DFT results

When conduction-band electrons in phenakite (beryllium silicate) is calculated with r²SCAN+SOC, the largest ratio of power factor to scattering time at 300 K is 3.0 ×10¹⁰ W/(m K² s), the largest ratio of power factor to scattering time at 600 K is 8.2 ×10¹⁰ W/(m K² s) and the largest ratio of power factor to scattering time at 900 K is 15 ×10¹⁰ W/(m K² s).
We ran DFT-r2SCAN on CdHgZn2Te4 in Amm2 and found that its lattice constant a is 4.467 angstrom, its length of lattice vector b is 8.925 angstrom, its c-axis lattice parameter is 12.77 angstrom, its density ρ is 6.226 g/cm3 and its average nearest-neighbour interatomic distance is 2.707 angstrom.
In the lab, PrScO3 (Pnma) shows a refractive index of 2.2 (film, ellipsometry at 400 nm). When perovskite praseodymium scandate is calculated with r²SCAN shifted to the HSE06 gap, the static index of refraction (electronic only) is 2.04, the high-frequency dielectric constant ε∞ is 4.17, the real refractive index (589 nm) is 2.08, the Δn (long-wavelength limit) is 0.045, the birefringence Δn at 589 nm is 0.049 and the Vd is 42.
We ran r²SCAN+SOC on a Ta_Ge center in Ni₂Ge (dinickel germanide) in P6₃/mmc, No. 194 (1 in every 12 substituted) and found that its density of states N(E) averaged over approximately EF ± 0.4 eV is 0.538 states/eV per atom.
We ran r²SCAN with HSE06 band edges on the interface between TaW and amorphous HfO₂ (remark: a learned potential made the glass; doubtful) and found that its ΦBp is 4.04 eV.
When Mn3B7O13Br in F-43c is calculated with DFT-HSE06, the calculated direct gap Eg^dir is 5.49 eV.
When K₃La₂AcTe₆ in C2/m, No. 12 is calculated with r²SCAN+rVV10, the mean Bader effective charge QB of K is 0.80 e, the mean Bader effective charge QB of La is 1.77 e, the mean Bader effective charge QB of Ac is 1.91 e and the mean Bader effective charge QB of Te is -1.31 e.
We ran DFT (LDA) on Sr₃Zn₂P₄ in C2/m, No. 12 (remark: doubtful: it includes the strain energy of another functional's geometry) and found that its ΔHf is -0.90 eV atom⁻¹.
When Ca2MgO3 in Immm (at 1.5 GPa) is calculated with DFT (LDA), the calculated energy band gap is 3.97 eV.
When Mn2Al3 in P4132 (at 300 K) is calculated with DFT-r2SCAN, the phonon frequency below which 50% of the heat is carried is 81 cm^-1 and the phonon frequency below which 90% of the heat is carried is 192 cm^-1.
When Au₂InSb in R3̄m, No. 166 is calculated with DFT-r2SCAN, the minimum Au–In interatomic distance is 2.84 angstrom and the minimum Au–Sb interatomic distance is 2.85 angstrom.
Experimentally, TaAl3 (I4/mmm) has a volume of 15.75 Å³/atom (293 K, diffraction). When D022 tantalum trialuminide is calculated with DFT-HSE06, the atomic volume is 15.7 A^3/atom.
We ran HSE06+SOC on conduction-band electrons in BaIrIn₄ in Pmma, No. 51 and found that its 300 K Seebeck coefficient when doped to 1e+18 carriers per cubic centimeter is 5 μV K⁻¹, its 300 K Seebeck coefficient when doped to 1e+19 carriers per cubic centimeter is 5 μV K⁻¹, its 300 K Seebeck coefficient when doped to 1e+20 carriers per cubic centimeter is 5 μV K⁻¹ and its 300 K Seebeck coefficient when doped to 1e+21 carriers per cubic centimeter is 4 μV K⁻¹.
We ran DFT-PBEsol on ZrWGe₂Si₂ in C2/m, No. 12 and found that its atomic volume is 15.6 A^3/atom.
We ran r²SCAN+U on Cs₃WF₇ in P4/mbm, No. 127 and found that its effective density of states in the valence band at 300 K is 1.7e+21 per cm³, its energy separation to the next valence band of the same spin is 0.00 eV and its absolute energy difference between the majority- and minority-spin VBMs is 1.54 eV.
When Mg₂Cd₂HgTe₅ in R3m, No. 160 (-3.6% biaxial strain parallel to (0001)) is calculated with DFT-HSE06, the atomic volume is 33.2 A^3/atom.
When Eu₃Pt₇B₂ in R3̄m, No. 166 is calculated with DFT-r2SCAN, the bare conduction-electron plasma energy Ep is 2.70 eV, the smallest principal Drude plasma energy ħω_p is 2.12 eV, the Q_LSP (−ε′/ε″) at 633 nm is 0.41, the solar absorptance at zero transmittance is 40 %, the luminous transmittance T_lum for a 10 nm thin film is 28 % and the average imaginary part of the interband relative permittivity (800–2500 nm) is 45.
When Cu₂SiTe₄ in P4̄2m, No. 111 is calculated with r²SCAN+rVV10, the Cu 3d electron count per atom (filled states) is 9.7, the EF-referenced center of mass of the occupied Cu 3d partial DOS is -2.69 eV, the Si 3p electron count per atom (filled states) is 2.5, the Te 5s electron count per atom (filled states) is 1.8, the EF-referenced center of mass of the occupied Te 5s partial DOS is -11.26 eV and the Te 5p electron count per atom (filled states) is 4.4.
When the CaSnO₃/PbTiO₃ heterojunction on GdScO₃(001) is calculated with a dielectric-dependent hybrid+SOC (remark: this method failed a lab check: barrier for electrons), the Ec(PbTiO₃) - Ec(CaSnO₃) is -0.643 eV.
We ran r²SCAN+rVV10 on YPd₃(100) (Pm3̄m) on a Ca₄Al₆O₁₃(100) (I4̄3m) substrate and found that its closest atomic contact across the interface is 2.17 angstrom and its interface dipole potential step ΔV is 2.25 eV.
When MnP-type molybdenum monoarsenide (uniaxially strained by -0.75% along [010]) is calculated with DFT-r2SCAN, the longest As–neighbour distance in the first coordination sphere is 2.974 angstrom and the mean strain normal to the load axis is 0.200 %.
We ran DFT-r2SCAN on SrLaCuSi₃ in Fmmm, No. 69 and found that its N_4d(EF) of Sr in states/(eV·Sr atom) is 0.68, its N_5d(EF) of La in states/(eV·La atom) is 0.95, its N_4f(EF) of La in states/(eV·La atom) is 0.083, its N_3d(EF) of Cu in states/(eV·Cu atom) is 0.077 and its N_3p(EF) of Si in states/(eV·Si atom) is 0.19.
When AcNiZn in P-6m2 is calculated with DFT-r2SCAN, the zz component of the Zn electric-field-gradient tensor in its principal axis system is 7.46 ×10²¹ V/m², the Zn-site field-gradient asymmetry parameter is 0.00, the magnitude of e²qQ/h at the Zn site is 22.0 MHz and the highest nuclear quadrupole resonance frequency of zinc is 6.60 MHz.
When MgSnVCl₆ in P3̄1c, No. 163 is calculated with r²SCAN+U shifted to the HSE06 gap, the threshold energy for direct absorption of 1 per micrometer is 3.46 eV, the calculated E_onset − Eg is 0.11 eV, the threshold energy for direct absorption of 10 per micrometer is 3.79 eV, the optical absorption coefficient for vertical transitions at a wavelength of 589 nm is 0.00 per μm and the ideal solar cell efficiency η (thickness L = 0.5 μm, direct absorption) is 1.4 %.